DFT results

CuZrTe₂ [Pm] by r2SCAN+rVV10 => calculated density 6.79 g/cm^3, decomposition energy (negative if stable) 187 meV per atom, cohesive energy per atom 4.39 eV per atom
TiCoSn [F4̄3m] by r²SCAN => magnetic moment 0.0 Bohr magnetons per atom; vs lab value: saturation moment per atom = 0.119 μB (C1_b half-Heusler)
zinc blende ZnSe [F4̄3m] by DFT-LDA (remark: without LO-TO splitting) => highest phonon wavenumber at q = 0 (without LO–TO splitting) 218 1/cm; vs lab value: highest zone-centre phonon = 205 cm⁻¹ (zinc blende, powder, 300 K, Raman scattering)
BaMn₂N₂ [P2₁/c] by r²SCAN => maximum local magnetic moment 2.95 μB, saturation magnetic polarisation Js 0.00 T, energy by which FM order is favored over the best competing order -309 meV per magnetic atom